{"formula": "CsHgCl3 (E2_1 (perovskite type), Pm-3m, 5 atoms per cell)", "source": "experimental", "cell volume [Å³]": 161.9}
{"formula": "WO3 (P63/mcm, 24 atoms per cell, powder X-ray diffraction)", "source": "experimental", "cell volume [Å³]": 356}